monoclinic La$_6$SiSe$_2$S$_3$ in C2/m | HSE06 hybrid DFT | calculated bandgap energy 0.00 eV
hexagonal tungsten disulfide in P-6m2 | HSE06 hybrid DFT | electronic dielectric constant 9.80 | refractive index 3.13 | optical birefringence 1.375 | sub-bandgap reflectance 0.266 | electronic contribution to the polarizability 9.97 Å³ per formula unit; vs experimental value: WS2 (3R, R3m): electronic permittivity = 19 (in the basal plane, 298 K, derived from reflectance at 0.83 um); WS2 (P63/mmc): size of the birefringence = 1.31 (roughly, optically negative, for light of 1,550 nm, by spectroscopic ellipsometry, on exfoliated multilayer flakes); WS2 (layered, uniaxial, P63/mmc): refractive index = 2.44 (at 1550 nm, along c, spectroscopic ellipsometry)
NaLa2Nb6W3Te3O36 in P-3m1 | DFT (PBEsol) | mass density 5.63 g/cm3 | E$_{hull}$ (compound itself excluded from the hull) 98 meV atom⁻¹ | density of states at the Fermi level 0.03 per eV per atom
monoclinic Ti(SeO$_3$)$_2$ in P2$_1$/c, Li interstitial (Li$_{\mathrm{i}}$) | HSE06 hybrid DFT (remark: further charges may be stable) | donor level (1+/0) above E$_v$ 3.42 eV | donor level (1+/0) below E$_c$ 0.61 eV
NiPd4Zn3 in P4/mmm | r2SCAN meta-GGA | ε″ (interband, 3 eV) 10 | ε″ (interband, 5 eV) 6.1
orthorhombic ZrIrB$_4$ in Pbam | r2SCAN meta-GGA | DOS(E$_F$) (with SOC) 0.30 per eV per atom | E$_{coh}$ (SOC) 6.67 eV atom⁻¹
Eu/CdS(000-1) interface | r2SCAN meta-GGA | specific interfacial energy -5.72 J/m2
cubic K$_2$NaMoF$_6$ in Fm-3m | r2SCAN+U | C11 105 GPa | C12 19.5 GPa | C44 17.2 GPa
trigonal BaFePtO$_6$ in P-31c | PBEsol+DMFT | maximum long-time d-shell magnetic moment in the paramagnetic phase 2.627 μB | maximum instantaneous local moment of a d shell 2.958 μB
triclinic BaAu$_2$SnSe$_3$S in P1 | r2SCAN meta-GGA | refractive index with the optical electric field at polar angle 51° from the z-axis and azimuthal angle 137° from the x-axis 2.468 | refractive index with the optical electric field at polar angle 82° from the z-axis and azimuthal angle −126° from the x-axis 2.653 | refractive index with the optical electric field at polar angle 40° from the z-axis and azimuthal angle −27° from the x-axis 2.875
Fe7Ni in Pmmm, -1.5% biaxial strain in the (001) plane | optPBE-vdW | total magnetic moment per atom 2.20 Bohr magnetons per atom
rock-salt LiCl in Fm-3m | vdW-DF3-opt2 | polycrystalline shear modulus G 24.5 GPa | tensile modulus (isotropic) 59.9 GPa | polycrystalline Poisson's ratio ν 0.221 | c$_{11}$ 64.4 GPa | c$_{12}$ 21.4 GPa | c$_{13}$ 21.4 GPa; vs experimental value: shear modulus = 19.3 GPa, Young's modulus = 47.97 GPa (NaCl structure, polycrystal, 298 K, Voigt-Reuss-Hill average of single-crystal constants, from single-crystal elastic constants), Poisson's ratio = 0.248 (rock salt, 295 K, Hill average of measured single-crystal constants, ultrasonic pulse), C11 = 49.27 GPa (B1, single crystal, 298 K, adiabatic), C12 = 22.6 GPa (300 K)